Computed values

Compound & Space group & System & expt. & Functional & Remark & Result \\
\hline
HgGeSe & Pmn2_1 & - & - & r2SCAN+rVV10 & elastically unstable & elastic constant C11 46.6 GPa; elastic constant C12 18.6 GPa; elastic constant C13 19.2 GPa; elastic constant C22 27.9 GPa; elastic constant C23 16.0 GPa; elastic constant C33 44.7 GPa \\
Mg3Pd2In9 & Immm & - & - & r²SCAN & - & volume-normalized absorption cross section of a small nanosphere in water (400–700 nm) 10 μm²/μm³; volume-normalized absorption cross section of a small nanosphere in water (700–1350 nm) 2.8 μm²/μm³ \\
La3Cu4Ge4 & I-43m & - & - & SevenNet-l3i5 (machine-learned potential) & - & formation enthalpy -0.54 eV/atom \\
Sc8CTe3Se3 & R-3m & - & - & r²SCAN & - & volume-normalized absorption cross section of a small nanosphere in water (400–700 nm) 21 μm²/μm³; volume-normalized absorption cross section of a small nanosphere in water (700–1350 nm) 9.6 μm²/μm³ \\
Zn2InO2(PO4) & C2/c & - & - & r²SCAN & - & crystal density 5.32 g/cm3 \\
ZnAl2Te2Se2 & P1 & at 600 K & - & r2SCAN+rVV10 & - & median mean free path Λ of thermal energy carriers 51 nm; median phonon group velocity (heat-carrying modes) 2.2 km s⁻¹; median phonon lifetime (heat-carrying modes) 21 ps \\
B19′ NiTi & - & strained +3.6% in shear between [100] and [010] & - & GGA-PBEsol & doubtful: it relaxed to a cell whose proportions differ from the given one's by over 8% & lowest optical-branch frequency at the BZ center (negative for an imaginary mode) 155.0 cm^-1 \\
Rb2CrF5 & Pnma & - & - & r2SCAN+U & - & G 22.5 GPa; Young's modulus 56.5 GPa; Poisson's ratio (μ) 0.26; crystal density 4.09 g/cm3; inverse volume compressibility 38.0 GPa; universal anisotropy factor AU 0.10 \\
NdCuGe2 & Cmcm & (001) slab, NdCuGe2-terminated, with NdCuGe2 beneath & - & r²SCAN & - & azimuthally averaged tensile surface stress 1.6 N/m \\
HfSe0.333S2.667 & P21/m & random alloy & - & HSE & - & computed band gap Eg 1.91 eV \\
TbBi2O4Cl & P4/mmm & - & - & r²SCAN & - & static dielectric constant 24.8 \\
Be2AmSi2O7 & Pmn21 & - & - & r²SCAN & - & average electron effective mass 0.43 m0 \\
BaCaMnS3 & Cmcm & - & - & r²SCAN & - & mean-field transition temperature TMF 218 K; ΘCW -304 K; magnon bandwidth 28 meV; maximum magnon velocity v_max 17 km s⁻¹; smallest spin wave velocity 1.3 km s⁻¹ \\
PrBiHf2O7 & Ima2 & - & - & r²SCAN & - & crystal density 8.66 g/cm3; energy above the lowest-energy combination of other phases 3 meV per atom \\
beta-indium(II) selenide & P6_3/mmc & - & - & r2SCAN+rVV10 with HSE06 band edges & - & Fermi-level limit for hole doping measured upward from the top of the valence band -0.15 eV; depth of the n-type pinning level below EC -0.87 eV \\
Sr6Ca2Mg & P4_2/mnm & - & - & r²SCAN & - & Bader partial charge averaged over Sr sites 0.76 e; Bader partial charge averaged over Ca sites -1.28 e; Bader partial charge averaged over Mg sites -1.99 e \\
cubic YB12(110)/rock-salt LiI(110) interface & - & - & - & r2SCAN+rVV10 & - & shortest film–substrate distance 2.17 Å; dipole potential step across the interface -0.68 eV \\
YGaGe & Cc & - & - & r²SCAN & - & Bader partial charge averaged over Y sites 1.61 e; Bader partial charge averaged over Ga sites -0.48 e; Bader partial charge averaged over Ge sites -1.13 e \\
HfTiGe & P-62m & - & - & r²SCAN & - & Fermi-level density of states 0.45 per eV per atom \\
CaPdIn5 & P4/mmm & neutral Pd vacancy, 28-atom cell & - & GGA-PBEsol & - & density of states N(E) averaged over approximately EF ± 0.4 eV 0.381 states/eV per atom \\
LaTiRuO6 & P312 & - & - & r²SCAN & - & largest atomic magnetic moment 1.60 Bohr magnetons; magnetization 0.00 T; magnetic energy difference ΔE = E_other − EFM (lowest-energy other order) -8 meV per magnetic atom \\
La2ScPd4Si3 & P-4m2 & - & - & r²SCAN & - & incompressibility 115 GPa \\
Pd6CuSn & P4/mmm & - & - & r²SCAN & - & electron occupation of the 5p subshell per tin atom 2.4; centroid of the occupied Sn 5p PDOS (EF = 0) -4.25 eV \\
LaLu3Ag4O4 & I4mm & - & - & r²SCAN & - & formation enthalpy -2.14 eV/atom \\
Ba2Au4Zn3Al & P-4m2 & - & - & r²SCAN & - & Fermi-level density of states 0.44 per eV per atom \\
TiTa2Ge6 & C222 & - & - & DFT-LDA & - & computed band gap Eg 0.00 eV \\
EuTl3 & Pm-3m & - & - & r²SCAN & - & abs(m_spin) on Eu (SOC) 6.87 Bohr magnetons \\
ZrGa2Al3 & P-4m2 & - & - & r²SCAN & - & formation enthalpy -0.28 eV/atom \\
sodium monosilicide & C2/c & - & - & HSE & - & computed direct band gap 1.74 eV \\
Bi2Cu2ScO4S2 & I4/mmm & - & - & r2SCAN+rVV10 & - & volume-normalized absorption cross section of a small nanosphere in water (400–700 nm) 4.1 μm²/μm³; volume-normalized absorption cross section of a small nanosphere in water (700–1350 nm) 2.9 μm²/μm³ \\
LaNi9Si4 & I4/mcm & - & Debye temperature 400 K (tetragonal ordered variant of NaZn13 type, calorimetric, relaxation calorimetry) & r²SCAN & metallic, and in good metals electrons carry most of the heat & Pugh ratio (K/G) 2.76; speed of sound (longitudinal) 6.17 km s⁻¹; shear wave velocity 3.05 km s⁻¹; vm 3.43 km s⁻¹; θD 442 K; minimum lattice thermal conductivity 1.3 W/m-K \\
4H-SnSe2 & P63mc & - & - & r2SCAN+SOC & The undoped crystal's own electrons and holes change the coefficient by 10 μV/K or more up to 10¹⁸ per cm³ at 600 K and up to 10¹⁹ at 900 K, and the second set's often at heavier doping and lower temperature too. Those values, of which some even have their sign reversed, hang on the gap, and on giving electrons and holes the same relaxation time. r2SCAN usually makes a gap too narrow. HSE06 gives these bands a gap of 1.03 eV & intrinsic carrier conc. (T = 600 K) 1.9e+17 cm^-3; intrinsic carrier conc. (T = 900 K) 3.5e+18 cm^-3 \\